First-principles data

r2SCAN+DMFT at 600 K with a fixed double counting predicts that Pd15Ni2Sr7 (space group P-3m1) (double counting: fixed, bands: r2scan, kelvin: 600) has a magnetic ions' share of the states at the poorer edge of the gap by DMFT, taken as 0 if there is no gap or a wide band sets it of 0.00 %. HSEsol gives CaSr2Li2Na2Si2N6 (space group Cm) a computed band gap of 3.35 eV. r2SCAN+rVV10 gives La6C2N (space group C2/m) a shear modulus of 11.7 GPa, a Young's modulus of 31.8 GPa, a Poisson ratio of 0.36, a density of 5.96 g/cm³, a hydrostatic bulk modulus of 35.5 GPa and a universal anisotropy index of 17. DFT (r2SCAN) predicts that YbLiBO3 (space group P21/c) has an energy above hull of 37 meV/atom, a cohesive energy of 5.85 eV/atom, a density of 6.18 g/cm³ and a formation energy with spin-orbit coupling of -2.785 eV/atom. r2SCAN+U predicts that CoAgPO4 (space group P-1) (at 300 K) has a frequency below which heat is carried (50%) of 82 cm-1 and a frequency below which heat is carried (90%) of 277 cm-1. DFT (r2SCAN) gives Sc4CSe3 (space group I4/mmm) a colour CIELAB (L*) of 57, a colour CIELAB (a*) of 0.00, a colour CIELAB (b*) of -5 and a colour CIELAB (C*) of 5. DFT (PBEsol) gives Zn2Mg2SiGeO8 (space group Cm) a volume of 11.4 Å³ per atom. DFT (r2SCAN) predicts that Sc2Se3O9 (space group P63/m) has a work of adhesion to Ag(001) by r2SCAN of 0.09 J/m², an energy of the interface with Ag(001) by r2SCAN of 1.30 J/m² and a wetting ratio with Ag(001) by r2SCAN of 0.05. SevenNet-l3i5 (machine-learned potential) predicts that BiHfLaO6 (space group P312) has a lowest optical phonon at the zone centre (negative if imaginary) of 77.44 cm⁻¹. DFT (r2SCAN) predicts that Zr3Co8Pt (space group R3m) has a magnetisation of 0.75 T and a spin polarisation at Fermi level of -36 %. DFT (r2SCAN) gives LaCaGe2 (space group Amm2) a unscreened plasma energy of free electrons of 2.80 eV, a least unscreened plasma energy over polarisations of 2.15 eV, a lowest plasmon of 12.92 eV, a sunlight absorbed by an opaque piece of 55 %, a daylight through a 10 nm film of 30 % and a width of hyperbolic range of 0.00 eV. DD-RSH-CAM predicts that C8H8BrNO2 (space group P21) (at 2 GPa) has a computed band gap of 4.79 eV. r2SCAN+rVV10 predicts that Pb2HF5 (space group Cmcm) has a mean Bader basin volume (Pb) of 24.1 Å³, a mean Bader basin volume (H) of 0.9 Å³ and a mean Bader basin volume (F) of 17.4 Å³. r2SCAN+rVV10 predicts that Na2LiGaBr4 (space group Imma) has a formation energy of -1.42 eV per atom. vdW-DF-C09 predicts that NaLaSe2 (space group R-3m) has a computed widest gap near the Fermi level of 2.093 eV and a computed gap between filled and empty levels of 2.093 eV. DFT (PBEsol) gives AlScN2 (space group R3m) (+3% biaxial strain in the (0001) plane, other dimensions held) a lowest optical phonon at the zone centre (negative if imaginary) of 175.7 cm⁻¹. PBEsol+DMFT at 600 K with a fixed double counting, paramagnetic predicts that Al15Rh7Ti8 (space group Imm2) has a paramagnet's gap by DMFT of 0.0 eV, a mass enhancement by DMFT of 1.17, an electronic heat capacity coefficient γ by DMFT, per formula unit of 53.2 mJ/(mol K²), a largest instantaneous local moment along one axis by DMFT of 1.68 μB and a paramagnet's largest lasting local moment along one axis by DMFT of 0.20 μB. DFT (r2SCAN) gives Pd3Zn2Al (space group P-3m1) a colour CIELAB (L*) of 81, a colour CIELAB (a*) of 8, a colour CIELAB (b*) of 21 and a colour CIELAB (C*) of 22. hybrid DFT (HSE06) gives NaSnP (space group R3m) a volume of 26.0 Å³ per atom. HSE06 + spin-orbit coupling predicts that conduction electrons in Bi4Au3La3 (space group I-43d) has a highest power factor over relaxation time (300 K) of 14 ×10¹⁰ W/(m K² s), a highest power factor over relaxation time (600 K) of 36 ×10¹⁰ W/(m K² s) and a highest power factor over relaxation time (900 K) of 50 ×10¹⁰ W/(m K² s). HSE06 + spin-orbit coupling predicts that the interface of Ge with Ge0.375Si0.625, pseudomorphic on Ge0.375Si0.625(001) has an electron barrier from the first layer into the second of -0.313 eV, a hole barrier from the first layer into the second of 0.655 eV, a computed first layer's gap of 0.649 eV and a computed second layer's gap of 0.990 eV. DFT (r2SCAN) gives Ga3Au4AgSr2 (space group P-4m2) a colour CIELAB (L*) of 87, a colour CIELAB (a*) of 0.00, a colour CIELAB (b*) of 4 and a colour CIELAB (C*) of 4. DFT (r2SCAN) predicts that Ir2BaO6 (space group P-31m) has a states at Fermi level with spin-orbit coupling of 0.03 per eV per atom. Experiment gives Ag5SbS4 (Cmc21) a band gap of 1.62 eV (stephanite, powder, diffuse reflectance spectroscopy). DD-r2SCANH with spin-orbit coupling gives Ag5SbS4 (space group Cmc21) a computed band gap of 1.65 eV. DFT (r2SCAN) predicts that KSi2N3 (space group Cmc21) (at 600 K) has a frequency below which heat is carried in 100 nm grains (50%) of 172 cm-1 and a frequency below which heat is carried in 100 nm grains (90%) of 533 cm-1. r2SCAN+U gives V2GdO4 (space group Fddd) a bulk modulus of 174 GPa. r2SCAN+rVV10 gives Bi2SrBa3S (space group Immm) a bulk over shear modulus of 1.78, a longitudinal sound speed of 3.22 km/s, a transverse sound speed of 1.82 km/s, a mean sound speed of 2.03 km/s, a Debye temperature of 174 K and a minimum lattice thermal conductivity of 0.32 W/(m K). r2SCAN with HSE06 band edges gives the H_i defect in wurtz-stannite MgCu2SiSe4 a transition level above valence band (+1/-1) of 0.85 eV and a transition level below conduction band (+1/-1) of 1.25 eV. DFT (r2SCAN) predicts that BaSrRuO4 (space group I4mm) has an elastic constant (C11) of 270 GPa, an elastic constant (C12) of 67.9 GPa, an elastic constant (C13) of 76.1 GPa, an elastic constant (C33) of 211 GPa, an elastic constant (C44) of 52.8 GPa and an elastic constant (C66) of 64.4 GPa. DFT (r2SCAN) predicts that Cu2AuSn (space group Ama2) has a plasma frequency of 6.42 eV, a rms Fermi velocity of 9.96 ×10⁵ m/s, a resistivity times mean free path of 12.1 ×10⁻¹⁶ Ω m², a lowest plasma frequency of 6.16 eV, a highest plasma frequency of 6.73 eV and a resistivity times mean free path along best axis of 10.9 ×10⁻¹⁶ Ω m². DFT (r2SCAN) gives ScBaNaF6 (space group P-31c) a mean Bader charge (Na) of 0.90 e, a mean Bader charge (Ba) of 1.77 e, a mean Bader charge (Sc) of 2.24 e and a mean Bader charge (F) of -0.82 e. DFT (r2SCAN) gives a (10-10) slab of GaScMg (space group P-62m) (18.1 Å film) a mean distance to the nearest neighbour of 2.761 Å, a distance between the film's outermost nuclei of 16.86 Å and a shortest distance between two atoms of 2.656 Å.